Experimental results

## NbCo2Sn (Fm-3m, 16 atoms per cell, diffraction)
Experimental results
unit-cell volume: 232.9 Å³, or 14.56 Å³ per atom

## VS (P63/mmc, 4 atoms per cell, diffraction)
Experimental results
unit-cell volume: 55.89 Å³, or 13.97 Å³ per atom

## ZrSi2 (Cmcm, 12 atoms per cell, X-ray powder diffraction)
Experimental results
unit-cell volume: 200.1 Å³, or 16.67 Å³ per atom

## Tl2N8S7 (Pnma, 68 atoms per cell, diffraction)
Experimental results
unit-cell volume: 1237 Å³, or 18.19 Å³ per atom